Ga1 S1 Se1 Tl1 [P3m1], +2.25% strain along [1-100], no Poisson relaxation | HSE06+D3 | calculated min. direct gap: 0.820 eV | E_strained − E_unstrained: 2.930 meV/atom | stress along the uniaxial loading direction (positive for tension): 1.679 GPa
Ba1 Bi2 Hf1 O6 [R3] | DD-RSH-CAM | calculated min. direct gap: 4.726 eV | optical transition energy (median): 8.166 eV
CdIn2SiO6 [R-3] | HSE06 | calculated min. direct gap: 3.105 eV
hexagonal gallium(II) sulfide, [1-100], [11-20] shear strain component = +3.38% | HSE06+D3 | calculated min. direct gap: 2.796 eV | E_strained − E_unstrained: 3.484 meV/atom | shear stress σ_s: 1.506 GPa; vs observed: unstrained GaS (P63/mmc): smallest direct gap = 3.05 eV
Ga2Sb2Te5Se [Cm] | r2SCAN+D3(BJ) | calculated min. direct gap: 0.865 eV
Cl6 K2 Pb1 Sn1 [R3] | HISS | calculated min. direct gap: 3.985 eV
LuSc2InN4 [P2/m] | PBEsol | calculated min. direct gap: 0.602 eV
BiSeCl [P3m1] | HSE03 | calculated min. direct gap: 1.893 eV